Calculated properties

Within MACE-MPA-0+D3(BJ) (machine-learned potential), Zn5S2SeTe2 in R3m (+1.5% uniaxial deformation along [1-100], cell otherwise fixed) is found to have a wavenumber of the lowest-lying optical phonon at the Brillouin zone centre (negative if imaginary) of 27.54 cm-1.

MgCa5Li8Si4N12 in P2/m was studied in r²SCAN+U ΔSCF, scaled to measurement, where its predicted lowest Ce³⁺ 4f → 5d excitation energy equals 1.66 eV.

Within r²SCAN + spin-orbit coupling, ZrCu2Ba2S5 in C2/m (remark: The undoped crystal's own electrons and holes change the coefficient by 10 μV/K or more up to 10¹⁹ per cm³ at 600 K and up to 10²⁰ at 900 K, and the second set's often at heavier doping and lower temperature too. Those values, of which some even have their sign reversed, hang on the gap, and on giving electrons and holes the same relaxation time. r2SCAN usually makes a gap too narrow. HSE06 gives these bands a gap of 0.95 eV) is found to have a carrier concentration n = p in the undoped material at 300 K of 3.4e+16 cm⁻³, a carrier concentration n = p in the undoped material at 600 K of 3.1e+18 cm⁻³ and a carrier concentration n = p in the undoped material at 900 K of 2.1e+19 cm⁻³.

TiPd2Si in Cmcm was studied in r²SCAN, where its ε1 at 633 nm equals 0.95 and its imaginary relative permittivity (2nk) at 633 nm equals 26.

A sheet of CoTeBr in C2/m (2 layers) was studied in rVV10, where its valence band maximum below the vacuum level equals 5.16 eV.

Zr2Si on 3C-SiC(110) was studied in r²SCAN, where its areal energy density of the interface equals 2.14 J m⁻².

Ge(001)/NiGe(010) heterointerface with B atoms occupying Ge sites (incorporated dose: 0.78x10^14 at/cm2) was studied in r²SCAN (remark: an idealized interface; this method failed its lab check), where its energy change on moving the impurity from bulk germanium to the interface equals -0.63 eV and its segregation energy from bulk NiGe equals -0.80 eV.

Within PBEsol+SOC, Ni9Co2Fe in P4/mmm is found to have a theoretical energy band gap of 0.00 eV.

Within r²SCAN, Bi2O2S in I4/mmm is found to have a percentage change in lattice constant a for a volume change of 1% of 0.27 and an axial strain εc (%) at a volume strain of 1% of 0.45.

Within PBEsol, MgPt2La2 in Immm is found to have an average volume per atom of 23.1 Å^3/atom.

Within r²SCAN, Al2Pd2Ce in P4/nmm is found to have a density of states at the Fermi energy of 0.73 per eV per atom.

Within r²SCAN, chalcopyrite cadmium germanium diarsenide (+3% uniaxial deformation along [110], cell otherwise fixed) is found to have a wavenumber of the lowest-lying optical phonon at the Brillouin zone centre (negative if imaginary) of 48.61 cm-1.

K3La2CeSe6 in C2/m was studied in HSE06, where its theoretical lowest direct bandgap equals 3.18 eV.

K2Ni(CO3)2·4H2O in P21/c was studied in HSE06, where its theoretical lowest direct bandgap equals 6.24 eV.

Within r²SCAN+U, Li4Cu3MnP4O16 in Pm is found to have an opposite-spin valence band edge below the VBM of 1.10 eV and an onset of opposite-spin states above the bottom of the conduction band of 3.44 eV.

GaPt6Nb in P4/mmm was studied in WC, where its average volume per atom equals 15.3 Å^3/atom.

Within optB86b-vdW, CrTiNa2S4 in P2/m (remark: doubtful: it includes the strain energy of another functional's geometry) is found to have a formation enthalpy of -1.28 eV atom⁻¹.

Within r²SCAN, Mg2CaSb2 in P-3m1 (ε_[11-20] = +1.5%, uniaxial) is found to have a unit-cell edge length a of 4.665 Å, a unit-cell edge length c of 7.554 Å, a crystallographic density Dx of 3.838 g/cc, a nearest-neighbor distance averaged over all atoms of 2.932 Å, a minimum first-shell coordination distance d_min of Ca of 3.264 Å and a distance from calcium to the furthest atom in its first coordination sphere of 3.295 Å. Experimentally, unstrained Mg2CaSb2 (Al2CaSi2 type, P-3m1) has a density of 3.95 g/cm³ (direct density measurement). Experimentally, unstrained Mg2CaSb2 (P-3m1) has a = 4.649, c = 7.561 Å (polycrystal, powder X-ray diffraction).

the YMg (100)/ScAl3N4 (010) [wurtzite (11-20)] interface was studied in r²SCAN+rVV10 with HSE06 band edges (remark: this method failed a lab check: a barrier's change between two metals on one substrate), where its electron Schottky barrier equals 1.88 eV and its hole Schottky barrier equals 3.16 eV.

Ga8SbAs7 in F-43m was studied in r²SCAN+rVV10, where its elongation of the Wulff shape equals 1, its flatness of the equilibrium crystal shape equals 1, its area fraction of the dominant facet family in the Wulff shape equals 86 %, its average surface energy of the equilibrium crystal shape equals 0.823 J m⁻², its formation energy at a particle size of 5 nm equals -0.239 eV atom⁻¹ and its sphericity Ψ of the equilibrium particle shape equals 0.93.

S replacing F (S_F) in Au2ZnF8 in P21/c (site multiplicity 4, Wyckoff letter e, coordinates 0.44 0.7 0.28) was studied in r²SCAN with HSE06 band edges, where its number of unpaired electrons per defect of charge +2 equals 1, its number of unpaired electrons per defect of charge +1 equals 2, its number of unpaired electrons per defect of charge 0 equals 1 and its number of unpaired electrons per defect of charge -1 equals 0.00.

CrAl3S6 in R3 was studied in r²SCAN, where its effective mass of electrons in the (001) plane equals 2.1 m₀ and its electron mass parallel to the c-axis equals 3.9 m₀.

Within HSE06, the (010) surface of Pb3SnTe4 in Pmn21 (ending in 2 Te over 2 Pb, from the bulk band edges) is found to have a surface electron affinity of 3.43 eV.

Within r²SCAN+rVV10, InMn2Tl2Se6 in C2/m is found to have a saturation magnetic polarisation Js of 0.29 T and a spin polarisation P(EF) of 92 %.

Within r²SCAN, GaPt2Sc2 in Immm is found to have a bare Drude plasma energy of 4.29 eV, a smallest principal Drude plasma energy ħω_p of 2.44 eV, a lowest bulk plasmon energy of 12.84 eV, a solar absorptance of an opaque sample of 46 %, a T_vis of a 10 nm film of 35 % and a width of the photon-energy range with hyperbolic dispersion of 0.00 eV.

Within r²SCAN, Zn2Co3Mg in P6/mmm is found to have a crystallographic density Dx of 6.61 g/cc, a decomposition energy (negative if stable) of 159 meV per atom, an E_coh of 3.06 eV atom⁻¹ and a total density of states (TDOS) at EF of 0.55 per eV per atom.

Within r²SCAN, B1 strontium monotelluride is found to have a bulk modulus B0 of 35 GPa. As measured, it has a bulk modulus of 39.5 GPa (powder).

Within r²SCAN, SnCu3Se2S2 in C2 is found to have a density of states at the Fermi energy of 0.48 per eV per atom.

AlCr2LaO6 in R3 was studied in r²SCAN+rVV10 (remark: not the ground state; doubtful), where its average electron effective mass equals 1.57 m₀.

Within PET-OMat-S (machine-learned potential), Co2NiCu in P4mm is found to have a bulk modulus B0 of 175 GPa.

Within r²SCAN+U shifted to the HSE06 gap, MnV5P6O24 in P1 is found to have a theoretical offset of the absorption onset above the band gap of 0.02 eV, a direct absorption onset at α = 10 μm⁻¹ of 0.83 eV, a direct contribution to the absorption coefficient at 589 nm of 1.8 per μm and an ideal solar cell efficiency for a 0.5 μm thick absorber with direct absorption only of 19.9 %.

SnGe6C in R3m was studied in PBEsol, where its wavenumber of the lowest-lying optical phonon at the Brillouin zone centre (negative if imaginary) equals 48.25 cm-1.